Calculated properties

When Al2 O6 Te1 (#162) is calculated with HSE, the calculated energy band gap is 3.76 eV. We ran HSE on Ac2O2S (P-3m1) and found that its calculated energy band gap is 4.12 eV. We ran HSE on B5 Lu3 O12 (#53) and found that its calculated energy band gap is 7.17 eV. When Li1 Mo2 O6 Ta1 (#146) is calculated with HSE, the calculated energy band gap is 2.61 eV. When zinc-blende AlP (+4.5% shear strain between [110] and [001]) is calculated with LDA, the calculated energy band gap is 1.22 eV. Measurements on unstrained AlP (zincblende, F-43m) find a band gap of 2.45 eV (298 K, indirect). We ran HSE on Ba1 Fe1 La1 O6 Sb1 (#8) and found that its calculated energy band gap is 2.22 eV. When Cd4 Ge1 Se6 (#9) is calculated with HSE, the calculated energy band gap is 1.66 eV. When it is measured, the band gap is 1.77 eV (single crystal, direct, photocurrent quantum yield spectra). When Lu2O2Se (P-3m1) is calculated with HSE, the calculated energy band gap is 3.03 eV. When 2H-GaS is calculated with r2SCAN+rVV10, the calculated energy band gap is 1.90 eV. Measurements on it find a band gap of 2.59 eV (beta polytype, hexagonal, 77 K). When C3H7N3O5 (#15) is calculated with HSE, the calculated energy band gap is 6.71 eV. When BaBi2Al2O7 (R32) (-3% uniaxial strain along [0001], other dimensions held) is calculated with TPSS, the calculated energy band gap is 3.49 eV. When Bi1 O6 Pb2 Sc1 (#148) is calculated with TASK, the calculated energy band gap is 2.34 eV. We ran r²SCAN on Ba2Rh2Zn (R-3m) and found that its calculated energy band gap is 0.00 eV. We ran r²SCAN on Cu1 S3 V1 (#62) and found that its calculated energy band gap is 0.15 eV. When Fr3FeF6 (Fm-3m) is calculated with HSE, the calculated energy band gap is 5.29 eV. We ran HSE on Sr3Y2BiCu3FeO12 (Amm2) and found that its calculated energy band gap is 2.52 eV. When NaCl-type NaBr (at 6 GPa) is calculated with r²SCAN, the calculated energy band gap is 5.72 eV. Experimentally, NaBr (Fm-3m) at ambient pressure has an optical gap of 6.7 eV (lowest absorption peak). When ordered Mg0.5Hg0.5SO4 (#12) is calculated with HSE, the calculated energy band gap is 4.60 eV. When BaAsF (Cmcm) is calculated with HSE, the calculated energy band gap is 0.00 eV. When H7 Re1 Sr3 (#194) is calculated with HSE, the calculated energy band gap is 1.72 eV. When Ba5 P2 Sb2 (#9) is calculated with DD-RSH-CAM, the calculated energy band gap is 1.26 eV. When Au2 P1 Rb1 (#63) is calculated with HSE, the calculated energy band gap is 1.61 eV. We ran GGA-PBEsol on Hf1 Ta3 V4 (#123) and found that its calculated energy band gap is 0.00 eV. We ran HSE on C12H12CoN10O2 (#14) and found that its calculated energy band gap is 3.85 eV.